crystal  space group  system  experiment  method  remark  result
EuI2  Pnma  -  -  r²SCAN+rVV10  -  S_vib at 50 K 37.2 J/(mol K); S_vib at 100 K 79.2 J/(mol K); S_vib at 200 K 128.1 J/(mol K); S_vib at 298 K 157.5 J/(mol K); S_vib at 600 K 209.4 J/(mol K); S_vib at 1000 K 247.5 J/(mol K)
CoZrSi  Pnma, no. 62  under biaxial strain of -3% in the (100) plane  -  PBEsol+DMFT  -  electronic specific heat coefficient 6.105 mJ/(mol K²)
Ti2PdAu  P4/mmm  -  -  r2SCAN  -  ΔE_hull 60 meV/atom; E_coh 4.70 eV atom⁻¹; density of states at the Fermi energy 0.81 per eV per atom; unenhanced Sommerfeld coefficient γ 7.64 mJ/(mol K²); calculated density 10.26 g/cc; spin-orbit-corrected formation energy per atom -0.498 eV atom⁻¹
Ni4Ca2GeP3  P-4m2, no. 115  -  -  r2SCAN  -  ΔE_hull 38 meV/atom; E_coh 4.48 eV atom⁻¹; density of states at the Fermi energy 0.53 per eV per atom; unenhanced Sommerfeld coefficient γ 12.5 mJ/(mol K²); calculated density 5.45 g/cc
Al4NiFe2  I4/mmm, no. 139  -  -  r2SCAN  -  ΔE_hull 77 meV/atom; E_coh 4.36 eV atom⁻¹; density of states at the Fermi energy 0.26 per eV per atom; unenhanced Sommerfeld coefficient γ 4.20 mJ/(mol K²); calculated density 4.88 g/cc
PuNp3Tl3Se8  R-3m, no. 166  -  -  r²SCAN+rVV10  -  ΔE_hull 24 meV/atom; E_coh 4.55 eV atom⁻¹; density of states at the Fermi energy 0.48 per eV per atom; unenhanced Sommerfeld coefficient γ 17.1 mJ/(mol K²); calculated density 7.78 g/cc; spin-orbit-corrected formation energy per atom -1.354 eV atom⁻¹
WC-type MoP  -  -  Sommerfeld coefficient 2.38 mJ/(mol K²) (from the heat capacity, on a single crystal)  PBEsol+DMFT  -  electronic specific heat coefficient 1.994 mJ/(mol K²)
NiAl3  Pnma  -  -  r²SCAN+DMFT at 600 K with a fixed double counting  -  minimum of the magnetic-ion character at the VBM and at the CBM (DMFT, 0 if gapless or if the gap is set by a wide band) 0.00 %; electronic heat capacity coefficient by DMFT 2.44 mJ/(mol K²)
Co2Y2Mg  Immm, no. 71  under 1.5 GPa  -  PBEsol+DMFT  -  electronic specific heat coefficient 7.725 mJ/(mol K²)
SnLa4GeO  Cmcm, no. 63  -  -  r2SCAN  -  ΔE_hull 74 meV/atom; E_coh 5.13 eV atom⁻¹; density of states at the Fermi energy 0.74 per eV per atom; unenhanced Sommerfeld coefficient γ 12.18 mJ/(mol K²); calculated density 6.30 g/cc; spin-orbit-corrected formation energy per atom -1.461 eV atom⁻¹
LiMgPdSn-type AlCoFeTi  -  -  -  r2SCAN  -  S_vib at 50 K 1.6 J/(mol K); S_vib at 100 K 13.2 J/(mol K); S_vib at 200 K 50.4 J/(mol K); S_vib at 298 K 82.0 J/(mol K); S_vib at 600 K 146.0 J/(mol K); S_vib at 1000 K 196.0 J/(mol K)
Ba(OCN)I  Pnma  -  -  r2SCAN  -  C_V at 50 K 44.5 J/(mol K); C_V at 100 K 71.5 J/(mol K); C_V at 200 K 89.0 J/(mol K); C_V at 298 K 97.5 J/(mol K); C_V at 600 K 109.5 J/(mol K); C_V at 1000 K 117.0 J/(mol K)
Cu4Ni3Ge2  P-62m, no. 189  -  -  r2SCAN  -  ΔE_hull 102 meV/atom; E_coh 4.19 eV atom⁻¹; density of states at the Fermi energy 0.36 per eV per atom; unenhanced Sommerfeld coefficient γ 7.56 mJ/(mol K²); calculated density 9.04 g/cc
Dy6SbO12  R-3, no. 148  -  -  r2SCAN  -  ΔE_hull 22 meV/atom; density of states at the Fermi energy 0.41 per eV per atom; unenhanced Sommerfeld coefficient γ 18.2 mJ/(mol K²); calculated density 8.34 g/cc; total magnetic moment without the 4f contribution 1 μB per formula unit
WMoSe4  P-3m1  -  -  r²SCAN+rVV10  -  C_V at 50 K 30.6 J/(mol K); C_V at 100 K 81.0 J/(mol K); C_V at 200 K 124.8 J/(mol K); C_V at 298 K 137.4 J/(mol K); C_V at 600 K 146.4 J/(mol K); C_V at 1000 K 148.8 J/(mol K)
Co6WTi  Cmmm, no. 65  -  -  r2SCAN  -  ΔE_hull 90 meV/atom; E_coh 5.14 eV atom⁻¹; density of states at the Fermi energy 0.52 per eV per atom; unenhanced Sommerfeld coefficient γ 9.76 mJ/(mol K²); calculated density 10.68 g/cc; spin-orbit-corrected formation energy per atom -0.009 eV atom⁻¹
TaPt2  I4/mmm  -  -  PBEsol  -  lowest ω_opt(Γ) (< 0 if imaginary) 112.2 1/cm; average linear thermal expansion coefficient at 300 K 8.275 ppm/K; linear thermal expansion coefficient perpendicular to the c axis at 300 K 8.587 ppm/K; c-axis coefficient of thermal expansion (CTE) at 300 K 7.651 ppm/K; Grüneisen parameter at 300 K 2.691; C_p at 300 K 75.12 J/(mol K)
VPt4  C2/m  -  -  PBEsol+DMFT  -  electronic specific heat coefficient 17.495 mJ/(mol K²)
Ni12TiGe3  P4/mmm, no. 123  -  -  r2SCAN  -  ΔE_hull 2 meV/atom; E_coh 4.81 eV atom⁻¹; density of states at the Fermi energy 0.48 per eV per atom; unenhanced Sommerfeld coefficient γ 18.1 mJ/(mol K²); calculated density 9.06 g/cc
Ga8NiCuRh6  I4/mmm, no. 139  -  -  PBEsol+DMFT  -  electronic specific heat coefficient 13.25 mJ/(mol K²)
ZnNiCoZr  I-4m2, no. 119  -  -  PBEsol+DMFT  -  electronic specific heat coefficient 12.128 mJ/(mol K²)
AlCr2C MAX phase  P63/mmc, no. 194  u: 4.3, j: 0.57, double counting: fixed, bands: pbesol, kelvin: 600  AlCr2C (MAX phase, P63/mmc): Sommerfeld coefficient 16.2 mJ/(mol K²) (low-temperature heat capacity); AlCr2C (P63/mmc): band gap 0 eV (a metal, no gap)  PBEsol+DMFT at 600 K with U = 4.3 eV, J = 0.57 eV and a fixed double counting, paramagnetic  -  DMFT gap in the paramagnetic phase 0.0 eV; DMFT mass renormalization 1.28; DMFT Sommerfeld coefficient per mole of formula units 9.3 mJ/(mol K²); maximum single-axis long-lived local moment of the paramagnetic phase from DMFT 0.28 μ_B; maximum instantaneous local moment along a single axis (DMFT) 1.864 μ_B
VS2  Cmce, no. 64  two-dimensional (2D) nanosheet, 4L  -  PBEsol+DMFT  -  electronic specific heat coefficient 11.205 mJ/(mol K²)
Au2AgMg3  P-3m1, no. 164  -  -  r2SCAN  -  ΔE_hull 0.0 meV/atom; E_coh 2.97 eV atom⁻¹; density of states at the Fermi energy 0.26 per eV per atom; unenhanced Sommerfeld coefficient γ 3.72 mJ/(mol K²); calculated density 9.02 g/cc; spin-orbit-corrected formation energy per atom -0.501 eV atom⁻¹
BaCu6P2  P4/mmm  -  -  r²SCAN, harmonic, at constant volume  -  harmonic vibrational heat capacity at 298 K calculated with r2SCAN 210.6 J/(mol K)
A15 Fe  -  under biaxial strain of -1.2% in the (001) plane  unstrained Fe (α, Im-3m): Sommerfeld coefficient 4.98 mJ/(mol K²) (low-temperature specific heat)  PBEsol+DMFT  -  electronic specific heat coefficient 36.42 mJ/(mol K²)
ZrW2B4  Immm  -  -  r2SCAN  -  ΔE_hull 55 meV/atom; E_coh 7.24 eV atom⁻¹; density of states at the Fermi energy 0.28 per eV per atom; unenhanced Sommerfeld coefficient γ 4.62 mJ/(mol K²); calculated density 11.63 g/cc; spin-orbit-corrected formation energy per atom -0.605 eV atom⁻¹
amorphous Zn58Ga24Si18 oxide  -  -  -  r²SCAN+rVV10  a learned potential made the glass  phonon entropy S_ph (T = 300 K) 2.49 k_B per atom; zero-point vibrational energy 71.7 meV/atom
PrCu2In  Fm-3m  -  -  r2SCAN  -  ΔE_hull 48 meV/atom; density of states at the Fermi energy 0.32 per eV per atom; unenhanced Sommerfeld coefficient γ 3.00 mJ/(mol K²); calculated density 8.17 g/cc
V2PdAgS4  P-3m1  -  -  PBEsol+DMFT  -  electronic specific heat coefficient 11.712 mJ/(mol K²)
W3V  I4/mmm, no. 139  -  -  PBEsol+DMFT  -  electronic specific heat coefficient 4.236 mJ/(mol K²)
Ge3P4  P-43m, no. 215  -  -  harmonic phonons in HSE06 (as a correction to r²SCAN's)  -  phonon entropy at 298 K calculated with the HSE06 hybrid functional 181.3 J/(mol K); HSE06 harmonic constant-volume heat capacity C_V at 298 K 152.6 J/(mol K); high-to-low edge ratio of the lowest-lying vibrational band gap with the HSE06 hybrid functional (1 for a gapless spectrum) 1.09; maximum HSE06 phonon frequency at Γ (no NAC) 382 1/cm; wavenumber of the largest imaginary mode at the HSE06 level (written as negative, 0 if absent) 0 1/cm; lowest ω_opt(Γ) from HSE06 (< 0 if imaginary) 107 1/cm